Computed values

With HSE06 hybrid DFT, we obtain for Tl4HgF4 (I4/m) a calculated band gap of 2.46 eV.

Calculations on Li2HgSiSSe3 (Cm) with GW (G0W0 from PBEsol) yield a calculated band gap of 2.36 eV.

With r2SCAN+U, we obtain for Cr₃RbO₅ (C2/m) a calculated band gap of 2.52 eV.

With HSE06 hybrid DFT, we obtain for Y₄BBr₆ (Pbam) a calculated band gap of 0.00 eV.

With HSE06 hybrid DFT, we obtain for Sn₂Cu₂Sm (P4/nmm) a calculated band gap of 0.00 eV.

With HSE06 hybrid DFT, we obtain for WZr₂C₂ (R3m) (with the lattice vectors of Ti₂WC₂) a calculated band gap of 0.00 eV.

Calculations on PtRb₂Po₂ (Immm) with HSE06 hybrid DFT yield a calculated band gap of 1.04 eV.

With HSE06 hybrid DFT, we obtain for In₂Bi₂Se₅ (P-3m1) a calculated band gap of 0.00 eV.

With GW (G0W0 from r2SCAN), we obtain for nitratine (NaNO₃) (start: r²SCAN) a calculated band gap of 7.70 eV.

With HSE06 hybrid DFT, we obtain for PuU₂Tl₃S₆ (C2/m) a calculated band gap of 0.92 eV.

Calculations on CoPtO₂ (R-3m) with optB88-vdW yield a calculated band gap of 0.00 eV. When it is measured, the band gap is 0 eV (delafossite 3R, metallic, no gap).

Calculations on VRb₃SeTe₃ (R3m) with HSE06 hybrid DFT yield a calculated band gap of 1.61 eV.

With HSE06 hybrid DFT, we obtain for ordered RbI₀.₇₅Br₀.₂₅ (Cmmm) a calculated band gap of 4.87 eV.

Calculations on MgB₂O₄ (C2/c) with HSE06 hybrid DFT yield a calculated band gap of 8.75 eV.

Calculations on PtSnTe (Pca21) with r2SCAN+rVV10 (remark: without spin-orbit coupling) yield a calculated band gap of 0.07 eV.

With HSEsol+SOC, we obtain for In₄AuAg (P4/mmm) a calculated band gap of 0.00 eV.